Simulation summary

Q: What does r2SCAN + SOC give for trigonal Ba3SrBi2O9 (space group P-3m1, no. 164) (remark: The undoped crystal's own electrons and holes change the coefficient by 10 μV/K or more up to 10¹⁸ per cm³ at 600 K and up to 10²⁰ at 900 K, and the second set's often at heavier doping and lower temperature too. Those values, of which some even have their sign reversed, hang on the gap, and on giving electrons and holes the same relaxation time. r2SCAN usually makes a gap too narrow)?
A: The undoped conductivity over relaxation time (a, 600 K) is 0.022 ×10¹⁸ per Ω m s, the undoped conductivity over relaxation time (a, 900 K) is 0.33 ×10¹⁸ per Ω m s, the undoped conductivity over relaxation time (c, 600 K) is 0.016 ×10¹⁸ per Ω m s and the undoped conductivity over relaxation time (c, 900 K) is 0.23 ×10¹⁸ per Ω m s.

In the lab, unstrained PbSe (Fm-3m) shows a band gap of 0.27 eV (powder, diffuse reflectance).
Task: estimate the vdW-DF2 result for rock-salt PbSe ((110) biaxial strain, ε = -1.2%).
Answer: theoretical band gap 0.56 eV

Task: estimate the r2SCAN meta-GGA result for SmCo4B (space group P6/mmm).
Answer: interband ε2 (0.5 eV) 81, interband ε2 (0.75 eV) 57, interband ε2 (1 eV) 46, interband ε2 (1.25 eV) 34, interband ε2 (1.5 eV) 31 and interband ε2 (2 eV) 22

Q: What does r2SCAN meta-GGA give for substitutional Ta on the Zr site neighboring substitutional N on the O site in baddeleyite (ZrO2) (remark: N_O–Ta_Zr(+6) may not be converged)?
A: The transition level above valence band (+6/+5) is -0.23 eV.

Task: estimate the r2SCAN meta-GGA result for tetragonal VNiRh6 (space group I4/mmm, no. 139).
Answer: states at the Fermi level per eV per atom of its element (V 3d) 0.72, states at the Fermi level per eV per atom of its element (Ni 3d) 0.74 and states at the Fermi level per eV per atom of its element (Rh 4d) 1.15

Q: What does r2SCAN meta-GGA give for BaMg2Ge (space group P4/nmm) (remark: elastically unstable)?
A: The elastic constant (C11) is 66.8 GPa, the elastic constant (C12) is 14.9 GPa, the elastic constant (C13) is 19.6 GPa, the elastic constant (C33) is 60.8 GPa, the elastic constant (C44) is -17.7 GPa and the elastic constant (C66) is 29.5 GPa.

Task: estimate the HSE06 hybrid DFT result for monoclinic C10H11ClO3 (space group Cc, no. 9).
Answer: theoretical least direct gap 5.09 eV and theoretical band gap with spin-orbit coupling 5.05 eV

Task: estimate the r2SCAN meta-GGA result for Nb7B4C4 (space group Immm).
Answer: vibrational free energy (50 K) 77 meV/atom, vibrational free energy (100 K) 77 meV/atom, vibrational free energy (200 K) 70 meV/atom, vibrational free energy (298 K) 57 meV/atom, vibrational free energy (600 K) -16 meV/atom and vibrational free energy (1000 K) -166 meV/atom

In experiments on unstrained AgGaS2 (chalcopyrite, I-42d), a = 5.756, c = 10.299 Å (301 K, X-ray powder diffraction) and the density is 4.72 g/cm³ (X-ray).
Q: What does HSE06 hybrid DFT give for chalcopyrite AgGaS2 (+3% [100] uniaxial strain)?
A: The lattice constant c is 10.30 Å, the density is 4.596 g/cm³, the mean distance to the nearest neighbour is 2.363 Å, the shortest distance from Ga to its first shell of neighbours is 2.289 Å, the longest distance from Ga to its first shell of neighbours is 2.295 Å and the mean transverse strain is -1.183 %.

Q: What does r2SCAN+rVV10 give for PbSn2Te4 (space group R-3m)?
A: The shear modulus is 12 GPa and the Young's modulus is 32 GPa.

Task: estimate the r2SCAN meta-GGA result for the HfRh/CdTe(110) contact.
Answer: interface energy 0.39 J/m²

Task: estimate the r2SCAN meta-GGA result for the (100) surface of tetragonal Zr3Sn2 (space group P4/mbm, no. 127).
Answer: surface energy 1.57 J/m²

Task: estimate the r2SCAN shifted to the HSE06 gap result for monoclinic Sr2Ac3PaN6 (space group C2/m, no. 12).
Answer: theoretical onset above band gap 0.31 eV, onset of direct absorption at 10 per μm 2.45 eV, direct absorption at 589 nm 8.7 per μm and efficiency of an ideal solar cell 0.5 μm thick by direct absorption 22.6 %

Task: estimate the r2SCAN+rVV10 with HSE06 band edges result for the F-43m LiZnN(110)/F-43m BeS(110) heterojunction.
Answer: valence offset (film less substrate) 0.469 eV and conduction offset (film less substrate) -1.71 eV

Q: What does HSE06 hybrid DFT give for substitutional S on the As site neighboring substitutional Cu on the Ga site in zinc-blende GaAs?
A: The net spin moment (charge 0) is 1 μB and the net spin moment (charge -1) is 0 μB.

Q: What does r2SCAN meta-GGA give for Sr2Pt4Ga3Bi (space group P-4m2)?
A: The field gradient Vzz (Sr) is 2.20 ×10²¹ V/m², the field gradient's asymmetry (Sr) is 0.73, the quadrupole coupling size (Sr) is 16.2 MHz, the highest NQR line (Sr) is 2.58 MHz, the field gradient Vzz (Bi) is -28.5 ×10²¹ V/m² and the field gradient's asymmetry (Bi) is 0.00.

Q: What does r2SCAN meta-GGA give for Zr3NiIr2Zn2Al (space group Amm2)?
A: The states at the Fermi level per eV per atom of its element (Zr 4d) is 1.04, the states at the Fermi level per eV per atom of its element (Ni 3d) is 0.46, the states at the Fermi level per eV per atom of its element (Ir 5d) is 0.46, the states at the Fermi level per eV per atom of its element (Zn 3d) is 0.014 and the states at the Fermi level per eV per atom of its element (Al 3p) is 0.62.

Q: What does r2SCAN+rVV10 with HSE06 band edges give for the P-1 CaGe2O5(10-1)/I4_1/a BaMoO4(101) heterojunction?
A: The valence offset (film less substrate) is 0.51 eV and the conduction offset (film less substrate) is -0.35 eV.

Task: estimate the r2SCAN with HSE06 band edges result for K on Ba's site in Ba3CdTa2O9 (space group P-3m1) (site 2d at 1/3 2/3 0.34, in the growth that favours it most).
Answer: formation energy with Fermi level in mid gap -0.43 eV

Task: estimate the HSE06 hybrid DFT result for rhombohedral Y3Mn3S8 (space group R-3m, no. 166).
Answer: theoretical band gap 0.00 eV

Q: What does r2SCAN+rVV10 give for monoclinic AgCuSnTe3 (space group P2_1/m, no. 11)?
A: The elastic constant (C11) is 74.4 GPa, the elastic constant (C12) is 43.1 GPa, the elastic constant (C13) is 16.1 GPa, the elastic constant (C22) is 94.9 GPa, the elastic constant (C23) is 37.0 GPa and the elastic constant (C33) is 77.1 GPa.

Task: estimate the r2SCAN meta-GGA result for trigonal Sr3P6O6N8 (space group P-3, no. 147) (T = 300 K).
Answer: frequency below which heat is carried in 100 nm grains (50%) 98 cm-1 and frequency below which heat is carried in 100 nm grains (90%) 538 cm-1

Q: What does r2SCAN meta-GGA give for tetragonal Ti4ZnAl11 (space group P4mm, no. 99)?
A: The interband ε2 (0.5 eV) is 31, the interband ε2 (0.75 eV) is 33, the interband ε2 (1 eV) is 32, the interband ε2 (1.25 eV) is 26, the interband ε2 (1.5 eV) is 27 and the interband ε2 (2 eV) is 27.

Task: estimate the r2SCAN meta-GGA result for RuIn3 (space group P42/mnm).
Answer: formation energy -0.24 eV per atom